Calculated properties

1. tetragonal CoMnSe$_2$ [I$\bar{4}$2d], transition: Curie: r²SCAN fit to orders, Monte Carlo Curie temperature T$_C$ by total-energy mapping 314 K
2. cubic Zn$_4$TeO$_3$ [P$\bar{4}$3m]: PBEsol B$_0$ 102 GPa
3. LiNbIrIn [F-43m]: r2SCAN density 10.65 g/cm³, cohesive energy 4.91 eV/atom
4. tetragonal TaNbSe [P4/nmm]: r²SCAN+D4 density 10.27 g/cm³, energy above the lowest-energy combination of other phases -9 meV/atom, N(E$_F$) 0.59 per eV per atom
5. Li3Fe3TiO8 [R-3m]: r²SCAN+U calculated smallest direct gap 2.02 eV
6. Li2WO4 [I-42d]: r2SCAN net spin moment 0.0 μB/atom
7. calcite-type ScBO$_3$, P = 3 GPa: PBEsol a 4.748 Å, c-axis lattice parameter 15.07 Å, density 3.515 g/cm³, mean nearest-neighbour (NN) spacing 1.526 Å, shortest B–neighbor distance in the first coordination shell 1.381 Å, first-shell B bond distance (max.) 1.381 Å; vs lab value: ScBO3 (calcite type, R-3c) at ambient pressure: a = 4.75, c = 15.27 Å, density = 3.45 g/cm³
8. trigonal InAl$_2$N$_3$ [P$\bar{3}$m1]: PBEsol wavenumber of the lowest-lying optical phonon at the Brillouin zone centre (negative if imaginary) 154.8 cm^-1, phonon thermal conductivity κ$_{ph}$ in the plane normal to c at 300 K 15.11 W/m·K
9. cubic RbKSe [F$\bar{4}$3m]: r²SCAN+rVV10 V/N 40 Å³ per atom
10. rhombohedral RbBF$_4$ [R3m]: r2SCAN V/N 16 Å³ per atom; vs lab value: RbBF4 (Pnma): volume = 15.61 Å³/atom (diffraction)
11. Pb3Zn17S17 [P3m1]: r2SCAN E$_f$ -0.9 eV/atom
12. orthorhombic BaHo$_2$S$_4$ [Pnma]: r²SCAN+rVV10 (remark: 4f moments left out) net spin moment 0.0 μB/atom